Calculated properties

## Ti₈Al₄C₃O (space group P6₃/mmc, hexagonal)
HSE06 results
calculated band gap: 0.0 eV

## Ca3CuAg2 (space group Pnma)
r2SCAN results
states at the Fermi level: 0.38 per eV per atom

## Na2(O2)Cl (space group C2/m)
r2SCAN results
calculated band gap: 0.3 eV

## Al₄SiO₈ (space group C2/m, monoclinic)
HSE06 results
calculated band gap: 6.6 eV
measured: Al4SiO8 (mullite, Pbam): band gap 7.7 eV (single crystal, 2:1-mullite)

## orthorhombic calcium zirconate (space group Pnma, orthorhombic)
PBE0 results
elastic constant C33: 275 GPa
elastic constant C44: 87.0 GPa
elastic constant C66: 97.7 GPa

## Zr₁₁Co₄Cu₉ (space group Cmmm, orthorhombic)
r2SCAN results
magnetisation: 0.11 T
spin polarisation at Fermi level: 4 %

## LiBa2N (space group P42/nmc), (001) surface, ending in BaN over Ba
r²SCAN+rVV10 results
surface energy: 0.3 J/m2

## B20 manganese monogermanide, ε_[001] = -3%, uniaxial
LDA results
density of states within about 0.2 eV of the Fermi level: 0.524 states/eV per atom
spin polarisation near the Fermi level: -2.71 %
largest spin moment on one atom: 2.192 μB
measured: unstrained MnGe (B20 cubic, P213): ordered moment 1.83 μB (for Mn, 10 K, neutron powder diffraction)

## RhPt₅ (space group Cmmm, orthorhombic)
HSE06 results
bulk modulus: 278 GPa

## NdZn (space group Pm-3m)
r2SCAN results
mean Bader basin volume (Nd): 23.4 Å³
mean Bader basin volume (Zn): 26.0 Å³

## Na₂TmSbTe₄ (space group P2/m, monoclinic)
r²SCAN+rVV10 shifted to the HSE06 gap results
refractive index at 589 nm (nearly perpendicular to the ab plane): 3.61
refractive index at 589 nm (at 4° from a): 4.88
refractive index at 589 nm (along b): 5.07

## Mg₃PtGa₃ (space group C2/m, monoclinic)
r2SCAN results
mean Bader basin volume (Mg): 6.7 Å³
mean Bader basin volume (Pt): 30.1 Å³
mean Bader basin volume (Ga): 25.5 Å³

## TaMoSi2C4 (space group P3m1), at 4 GPa
PBEsol results
density of states within about 0.2 eV of the Fermi level: 0.388 states/eV per atom

## SrBiO₂F (space group P2₁/m, monoclinic)
r2SCAN results
electron mass (along a): 0.52 m_e
electron mass (along b): 0.58 m_e
electron mass (normal to the ab plane): 28 m_e

## SrNi₅P₂ (space group Immm, orthorhombic)
r2SCAN results
volume: 14 Å³/atom

## Y₃Zn₂Al₄ (space group C2/m, monoclinic)
r2SCAN results
mean Bader charge (Y): 1.51 e
mean Bader charge (Zn): -1.46 e
mean Bader charge (Al): -0.40 e

## C15H16Cl4S2Sn (space group C2/c)
r²SCAN+rVV10 results
calculated band gap: 2.0 eV

## GeBiSe₃ (space group R-3, rhombohedral)
HSE12s results
calculated band gap: 0.9 eV

## CaY₂Ir₂ (space group P4/mbm, tetragonal)
r2SCAN results
energy of formation: -0.6 eV/atom

## amorphous Hf₁₈.₈Si₈.₁Nb₅.₅O₆₇.₆
r²SCAN+rVV10 results
remark: a learned potential made the glass; this method failed its lab check; its conductivities tend to be low
Allen-Feldman thermal conductivity (100 K): 0.351 W/(m K)
Allen-Feldman thermal conductivity (150 K): 0.475 W/(m K)
Allen-Feldman thermal conductivity (200 K): 0.567 W/(m K)
Allen-Feldman thermal conductivity (250 K): 0.636 W/(m K)
Allen-Feldman thermal conductivity (400 K): 0.756 W/(m K)
Allen-Feldman thermal conductivity (500 K): 0.796 W/(m K)

## silicon monotelluride (SiTe) (space group Pnma, orthorhombic)
HSE06+D3 results
calculated least direct gap: 0.36 eV
calculated band gap with spin-orbit coupling: 0.24 eV
density: 5.15 g/cm³
energy above competing phases: 225 meV/atom
measured: SiTe (amorphous): optical gap 1.24 eV (mobility edge to mobility edge transition, pump-probe reflectivity)

## Al₃N₂P (space group P3m1, trigonal), under +4.5% shear between [0001] and [11-20]
PBEsol results
lowest optical phonon at the zone centre (negative if imaginary): 58.58 cm⁻¹

## BeZn₃Te₄ (space group P-4m2, tetragonal), ε_biax = +1.2% in the (100) plane
OFR2 results
volume: 27 Å³/atom

## ScPd₂Au₂ (space group C2/m, monoclinic)
r2SCAN results
absorption of a small sphere in water (400 to 700 nm): 13 μm²/μm³
absorption of a small sphere in water (700 to 1350 nm): 6.9 μm²/μm³